DFT results

## RbKBa₅MgFe₄W₂O₁₉ (P3m1)
r²SCAN results
largest atomic moment: 3.73 μB
magnetisation: 0.00 T
lead of parallel spins over the best other order: -443 meV per magnetic atom

## O3-NaFeO₂
r²SCAN+U results
largest atomic moment: 4.03 μB
magnetisation: 0.00 T
lead of parallel spins over the best other order: -1 meV per magnetic atom
experiment: saturation moment per atom 1.25 μB (in a saturating field, pulsed-field magnetization to 25 T); NaFeO2 (β, Pna21): ordered moment 4.2 μB (for Fe, 290 K)